Calculated properties

At the r²SCAN+rVV10 level, RbP4N7 (Pnma, orthorhombic) shows a bulk modulus of 138 GPa.
According to GGA-PBEsol, Ru2Ti3 (I4/mmm) has a bulk modulus of 201 GPa.
According to r²SCAN, LiSc3Al2 (P4/nmm) has a bulk modulus of 67 GPa.
At the r²SCAN+rVV10 level, Pt2O2SeS (Pm, monoclinic) shows a bulk modulus of 86 GPa.
According to r²SCAN+rVV10, TlSbSe2 (P21/m) has a bulk modulus of 32 GPa.
According to GGA-PBEsol, MgZnSe2 (P3m1, trigonal) has a bulk modulus of 55 GPa.
According to r²SCAN, BaAl2GeSi (I4mm) has a bulk modulus of 51 GPa.
In experiments on ZnSe (F-43m), the bulk modulus is 64.9 GPa (polycrystal, ultrasonic pulse-echo overlap). According to GGA-PBEsol, zincblende zinc selenide (F-43m, cubic) has a bulk modulus of 66 GPa.